Formula, Symmetry, Case, Functional, Remark, Result, observed
Sm₂O₂S, P3̄m1, -, r2SCAN meta-GGA, -, heat capacity per unit mass at constant volume and 298 K 0.292 J/g·K, -
Bi₄GeTe₇, P3̄m1, -, LAK, -, lattice parameter along the a axis 4.503 angstrom; c-axis lattice parameter 25.496 angstrom, "a = 4.353, c = 23.939 Å (300 K, powder XRD)"
ZnBe₃Se₄, P4̄3m, "aluminum on the beryllium site (AlBe), growth conditions giving the lowest defect formation energy", r2SCAN with HSE06 band edges, -, defect formation energy E^f for a mid-gap Fermi level 0.31 eV, -
MgIrF₆(011̄2) surface, R3̄, "terminated by a half layer of F over 2 F and MgIr, from the bulk band edges", HSE06 hybrid DFT, -, surface IP 9.4 eV, -
SrPd₃Ga₉, C2/m, -, r2SCAN meta-GGA, -, mean atoms-in-molecules (AIM) basin volume for Sr 17.6 Å^3; mean atoms-in-molecules (AIM) basin volume for Pd 18.6 Å^3; mean atoms-in-molecules (AIM) basin volume for Ga 16.6 Å^3, -
MnCoGe, Pnma, -, r2SCAN meta-GGA, -, zero-point volume expansion 0.55 % of volume; 300 K volume 13.14 A^3/atom; theoretical density at a temperature of 300 K 7.85 g cm⁻³; static-lattice bulk modulus 138 GPa; B(0 K) 134 GPa; B(300 K) 129 GPa, -
Mg6Rh5Pt, Immm, -, r2SCAN meta-GGA, -, avg. Bader charge (Mg) 1.59 e; avg. Bader charge (Rh) -1.54 e; avg. Bader charge (Pt) -1.87 e, -
Tl3Cd2MnF9, P-3m1, -, r2SCAN+U, -, nearest-neighbour Mn–F distance 2.10 angstrom; nearest-neighbour Cd–F distance 2.21 angstrom; nearest-neighbour Tl–F distance 3.06 angstrom, -
Li₂VMo₃N₆, Cm, "double counting: following, bands: r2scan, kelvin: 600", r2SCAN+DMFT at 600 K, -, "magnetic-ion character at the poorer band edge in DMFT, set to 0 if gapless or if a wide band determines the gap 0.00 %", -
Ge₃₀Se₄₂Si₂₈ glass, -, -, r2SCAN+rVV10, a learned potential made the glass, density d 4.06 g cm⁻³, -
AgAu₂V₃O₁₂, C2/c, -, r2SCAN meta-GGA, -, average volume per atom 15 A^3/atom, -
ScP₂Se₆, R3, -, r2SCAN+rVV10, -, E_form -0.5 eV atom⁻¹, -
InGa₂N₃, Cmc2₁, -, HSE06 hybrid DFT, -, calculated smallest direct gap 2.20 eV, -
V₅W₂, R3̄m, -, PET-MAD-S 1.6 (machine-learned potential), -, softest optical mode frequency at q = 0 (negative if unstable) 127.1 cm-1, -
Sr₆CoRu₂O₁₂, C2/m, -, r2SCAN+U, -, K0 125 GPa, -
TaRuNi₄, F4̄3m, -, SevenNet-0 (machine-learned potential), -, polycrystalline longitudinal elastic wave velocity vl 5.213 km/s; aggregate shear-wave velocity VS 2.412 km/s; Debye temperature (elastic) 350.7 K, -
BiCd₂O₂(AsO₄), Cmc2₁, -, r2SCAN meta-GGA, -, CBM effective mass 1.00 m_0, -
CsGdCoO₃, Cmcm, -, r2SCAN+U shifted to the HSE06 gap, -, long-wavelength index of refraction 1.89; high-frequency dielectric constant 3.57; refractive index at a wavelength of 589 nm 1.94; birefringence Δn at long wavelengths 0.108; birefringence Δn at 589 nm 0.145; threshold energy for direct absorption of 1 per micrometer 2.55 eV, -
K₃LaU₂Te₆, C2/m, -, r2SCAN+rVV10, -, energy separation to the next valence band of the same spin 0.00 eV, -
Na6CdCl8, Fm-3m, -, r2SCAN meta-GGA, -, average on-site IFC (Na) 35 N/m; average on-site IFC (Cd) 92 N/m; average on-site IFC (Cl) 49 N/m, -
Ca3Sb2Te2S4, R-3m, -, r2SCAN+rVV10, -, ab-plane hole mass 1.5 m_0; c-axis hole effective mass 1.4 m_0, -
CuAlP₂Se₆, R3, at 300 kelvin, r2SCAN+rVV10, -, median heat-carrier MFP 29 nm; median group velocity of heat-carrying phonons 2.0 km/s; median phonon scattering time for heat-carrying modes 14 ps, -
V₂SiSe₄, Pnma, -, r2SCAN meta-GGA, -, K0 61 GPa, -
HfCo₂Sn₂, Pmmn, -, r2SCAN meta-GGA, -, 5d-projected electron count per Hf site in the occupied bands 3.1; occupied Hf 5d band center relative to the Fermi level -2.68 eV; 3d-projected electron count per Co site in the occupied bands 8.0; occupied Co 3d band center relative to the Fermi level -1.86 eV; 5s-projected electron count per Sn site in the occupied bands 1.3; occupied Sn 5s band center relative to the Fermi level -8.13 eV, -